Simulation summary

FrLiI2 (space group P4/nmm) by r²SCAN+rVV10 → mean Bader charge (Fr) 0.83 e, mean Bader charge (Li) 0.90 e, mean Bader charge (I) -0.86 e
C12H14CuN4O4 (space group P21) by r²SCAN+rVV10 → formation energy -0.28 eV/atom
Y4CoAg3 (space group No. 123) by r2SCAN → volume 22.8 Å³/atom
YBiO3 (space group Pnma), N on O's site, site 8d at 0.18 0.57 0.66 by r²SCAN with HSE06 band edges → unpaired electrons (charge +3) 0.00, unpaired electrons (charge +2) 1, unpaired electrons (charge +1) 0.00, unpaired electrons (charge 0) 1, unpaired electrons (charge -1) 0.00
RhRuTe4 (space group P21/c) by r2SCAN (remark: metallic, and in good metals electrons carry most of the heat) → bulk over shear modulus 1.61, longitudinal sound speed 4.79 km/s, transverse sound speed 2.79 km/s, mean sound speed 3.10 km/s, Debye temperature 327 K, minimum lattice thermal conductivity 0.72 W/(m K)
La3Cu4Sb4O2 (space group No. 139) by r2SCAN → nearest neighbours (La–O) 2.42 Å, nearest neighbours (Cu–Sb) 2.58 Å, nearest neighbours (La–Sb) 3.36 Å
Bi2Te3 (bismuth(III) telluride) (space group No. 11) by WC → volume 34.7 Å³/atom; vs measured: Bi2Te3 (R-3m): volume = 33.87 Å³/atom (diffraction)
Th2S3 (thorium sesquisulfide) (space group No. 62) by HSE06 → calculated band gap 0.00 eV